## rhombohedral CuAl [R-3m]
CHGNet 0.3.0 (machine-learned potential) results
volume: 13.9 Å³/atom
experiment: CuAl (C2/m): volume = 14.03 Å³/atom (diffraction)

## orthorhombic CuTl2PS4 [C222]
rev-vdW-DF2 results
volume: 21.8 Å³/atom

## nordenskiöldine (CaB2SnO6)
PET-OMAD-S (machine-learned potential) results
volume: 11.0 Å³/atom
experiment: volume = 10.96 Å³/atom (diffraction)

## Ho4Ni2InGe4 [C2/m]
r2SCAN results
volume: 19.4 Å³/atom
experiment: volume = 19.50 Å³/atom (293 K, diffraction)

## LaAlCl [P-3m1]
r²SCAN+rVV10 results
volume: 28.1 Å³/atom

## zinc-blende boron monophosphide
rSCAN results
volume: 11.6 Å³/atom
experiment: volume = 11.68 Å³/atom (diffraction)

## AlB2-type magnesium diboride, under uniaxial strain of +1.6% in the [0001] direction
CHGNet 0.3.0 (machine-learned potential) results
volume: 9.7 Å³/atom
experiment: unstrained MgB2 (P6/mmm): volume = 9.68 Å³/atom (diffraction)

## Na3AsSe4 [I-43m]
r²SCAN+rVV10 results
volume: 24.3 Å³/atom

## Rb6Po2S [Pnma]
r²SCAN+rVV10 results
volume: 42.7 Å³/atom

## orthorhombic WIF2 [Cmcm]
r²SCAN+U+rVV10 results
volume: 25.1 Å³/atom

## indium monophosphide, -1% (111) biaxial strain
PET-OMat-S (machine-learned potential) results
volume: 26.1 Å³/atom
experiment: unstrained InP (F-43m): volume = 25.41 Å³/atom (diffraction)

## orthorhombic PdSr2O3 [Immm]
MACE-MPA-0 (machine-learned potential) results
volume: 15.6 Å³/atom
experiment: volume = 15.10 Å³/atom (diffraction)

## monoclinic Al2Si4O11 [C2/m]
PBE results
volume: 14.9 Å³/atom
experiment: Al2Si4O11 (P-1): volume = 13.02 Å³/atom (diffraction)

## monoclinic NaGeO5As [C2/c]
PBEsol results
volume: 11.2 Å³/atom

## InAl2P2As [P3m1]
PBE results
volume: 23.5 Å³/atom

## InI3 [C2/m]
optB86b-vdW results
volume: 47.1 Å³/atom

## Nd2Mg3O2Br8 [P-3m1]
r2SCAN results
volume: 26.7 Å³/atom

## hexagonal Ga2In2ZnO7 [P6_3/mmc]
r²SCAN+rVV10 results
volume: 11.9 Å³/atom

## tetragonal YSeS [P4/nmm]
r²SCAN+rVV10 results
volume: 21.1 Å³/atom

## tetragonal ZnMgGeSe4 [I-4]
r²SCAN+rVV10 results
volume: 25.5 Å³/atom

## cubic zinc monosulfide, -1.5% (001) biaxial strain
r2SCAN results
volume: 19.3 Å³/atom
experiment: unstrained ZnS (F-43m): volume = 19.84 Å³/atom (diffraction)

## aluminium
RPBE results
volume: 16.6 Å³/atom
experiment: volume = 16.60 Å³/atom (diffraction)

## tetragonal ZnCs4SbCl3 [P4/nmm]
r²SCAN+rVV10 results
volume: 38.8 Å³/atom

## Mg3Zn2O5 [I4/mmm]
r2SCAN results
volume: 9.5 Å³/atom